Simulation summary

InGaS3 (space group Cmc21)
functional: DFT-HSE06
theoretical least direct gap: 2.74 eV
theoretical band gap with spin-orbit coupling: 2.58 eV
experiment: InGaS3 (P61): band gap = 2.73 eV (imaging spectroscopic ellipsometry)

CrOCl (space group Pmmn)
functional: PBE+U
theoretical least direct gap: 1.66 eV
experiment: band gap = 2.8 eV (bulk)